DFT results

tetragonal YOF (P4/nmm)
functional: an estimate of Ce³⁺'s light (PBEsol ΔSCF and a learned potential's force constants, scaled to measurement)
estimated energy of Ce³⁺'s 5d-4f emission: 3.43 eV